First-principles data

Formula & Symmetry & Method & Result & experiment \\
\hline
orthorhombic strontium manganese arsenide (Sr2MnAs2) & Ibam & r2SCAN+rVV10 & shear modulus 27.1 GPa; Young's modulus E 68.8 GPa; Poisson's ratio (μ) 0.27; volumetric mass density 4.69 g/cm³; bulk modulus 49.8 GPa; elastic anisotropy index Aᵁ 0.36 & - \\
tetragonal V-Zn compound V3Zn2 & I4/mmm & r2SCAN & shear modulus 45 GPa & - \\
MgB9N & R-3m & r2SCAN & shear modulus 179 GPa; Young's modulus E 421 GPa; Poisson's ratio (μ) 0.18; volumetric mass density 2.60 g/cm³; bulk modulus 215 GPa; elastic anisotropy index Aᵁ 0.17 & density = 2.57 g/cm³ (trigonal, X-ray density from lattice parameters) \\
rhombohedral Ba-Cu-Ga compound Ba2CuGa & R3m & r2SCAN+rVV10 & shear modulus 5.3 GPa; Young's modulus E 14.2 GPa; Poisson's ratio (μ) 0.34; volumetric mass density 4.47 g/cm³; bulk modulus 14.2 GPa; elastic anisotropy index Aᵁ 3.6 & - \\
cubic molybdenum iron germanide (MoFeGe) & F-43m & r2SCAN & shear modulus 106 GPa; Young's modulus E 275 GPa; Poisson's ratio (μ) 0.29; volumetric mass density 8.58 g/cm³; bulk modulus 219 GPa; elastic anisotropy index Aᵁ 0.01 & - \\
orthorhombic gadolinium rhodium silicide (GdRhSi) & Pnma & r2SCAN & shear modulus 54.1 GPa; Young's modulus E 141 GPa; Poisson's ratio (μ) 0.31; volumetric mass density 8.75 g/cm³; bulk modulus 117 GPa; elastic anisotropy index Aᵁ 1.8 & - \\
AlAsO4 & P3121 & r2SCAN & shear modulus 27.1 GPa; Young's modulus E 64.5 GPa; Poisson's ratio (μ) 0.19; volumetric mass density 3.34 g/cm³; bulk modulus 33.8 GPa; elastic anisotropy index Aᵁ 0.63 & density = 3.25 g/cm³ (trigonal, 298 K), bulk modulus = 36 GPa (low-quartz type, single crystal, single-crystal X-ray diffraction in diamond-anvil cell) \\
CoCrGeO6 & P42nm & r2SCAN+U & shear modulus 127 GPa; Young's modulus E 326 GPa; Poisson's ratio (μ) 0.29; volumetric mass density 5.66 g/cm³; bulk modulus 250 GPa; elastic anisotropy index Aᵁ 2.0 & - \\
tetragonal Sn3Sb2As & I4/mmm & r2SCAN+rVV10 & shear modulus 36.0 GPa; Young's modulus E 91.0 GPa; Poisson's ratio (μ) 0.26; volumetric mass density 6.95 g/cm³; bulk modulus 64.4 GPa; elastic anisotropy index Aᵁ 1.1 & - \\
monoclinic indium gallium nitride (In5Ga2N7) & P21 & r2SCAN & shear modulus 69 GPa; Young's modulus E 180 GPa & - \\
Sr2SnGe & Amm2 & r2SCAN & shear modulus 26.9 GPa; Young's modulus E 65.7 GPa; Poisson's ratio (μ) 0.22; volumetric mass density 4.77 g/cm³; bulk modulus 39.0 GPa; elastic anisotropy index Aᵁ 0.18 & - \\
tetragonal zinc manganese fluoride (Zn2MnF6) & I4/m & r2SCAN+U & shear modulus 14 GPa; Young's modulus E 40 GPa & - \\
V2WCr3 & Cmmm & r2SCAN & shear modulus 75.8 GPa; Young's modulus E 198 GPa; Poisson's ratio (μ) 0.31; volumetric mass density 9.38 g/cm³; bulk modulus 169 GPa; elastic anisotropy index Aᵁ 0.81 & - \\
tetragonal Pd-Pt-Au compound Pd12PtAu3 & P4/mmm & r2SCAN & shear modulus 49.3 GPa; Young's modulus E 136 GPa; Poisson's ratio (μ) 0.38; volumetric mass density 13.9 g/cm³; bulk modulus 181 GPa; elastic anisotropy index Aᵁ 1.0 & - \\
orthorhombic Y-Pd compound Y2Pd & Pnma & r2SCAN & shear modulus 20.4 GPa; Young's modulus E 55.2 GPa; Poisson's ratio (μ) 0.36; volumetric mass density 6.16 g/cm³; bulk modulus 63.6 GPa; elastic anisotropy index Aᵁ 0.32 & - \\
MgCd2Sb6 & F222 & r2SCAN+rVV10 & shear modulus 15 GPa; Young's modulus E 40 GPa & - \\
hexagonal Ca-Pt-Al compound CaPt4Al6 & P-6m2 & r2SCAN & shear modulus 44.8 GPa; Young's modulus E 122 GPa; Poisson's ratio (μ) 0.36; volumetric mass density 8.87 g/cm³; bulk modulus 143 GPa; elastic anisotropy index Aᵁ 0.21 & - \\
monoclinic TeSeO4 & Cc & r2SCAN+rVV10 & shear modulus 26 GPa; Young's modulus E 65 GPa & - \\
monoclinic technetium(IV) oxide & - & r2SCAN & shear modulus 102 GPa; Young's modulus E 263 GPa; Poisson's ratio (μ) 0.29; volumetric mass density 6.67 g/cm³; bulk modulus 198 GPa; elastic anisotropy index Aᵁ 2.7 & density = 6.9 g/cm³ \\
La2CrVS6 & P21/c & r2SCAN & shear modulus 38.6 GPa; Young's modulus E 101 GPa; Poisson's ratio (μ) 0.31; volumetric mass density 4.60 g/cm³; bulk modulus 85.5 GPa; elastic anisotropy index Aᵁ 0.52 & - \\
cubic Cs2LiIr(CN)6 & Fm-3m & r2SCAN & shear modulus 5 GPa; Young's modulus E 15 GPa & - \\
tetragonal Hf-Au-In compound HfAuIn2 & P4/mmm & r2SCAN & shear modulus 44.0 GPa; Young's modulus E 117 GPa; Poisson's ratio (μ) 0.33; volumetric mass density 12.4 g/cm³; bulk modulus 112 GPa; elastic anisotropy index Aᵁ 0.30 & - \\
monoclinic LiSr2SiO4F & P21/m & r2SCAN & shear modulus 53.0 GPa; Young's modulus E 133 GPa; Poisson's ratio (μ) 0.25; volumetric mass density 4.30 g/cm³; bulk modulus 86.3 GPa; elastic anisotropy index Aᵁ 0.59 & - \\
tetragonal Mg-Ti-Zn compound MgTiZn6 & P4/mmm & r2SCAN & shear modulus 30.0 GPa; Young's modulus E 80.9 GPa; Poisson's ratio (μ) 0.35; volumetric mass density 6.37 g/cm³; bulk modulus 88.1 GPa; elastic anisotropy index Aᵁ 5.0 & - \\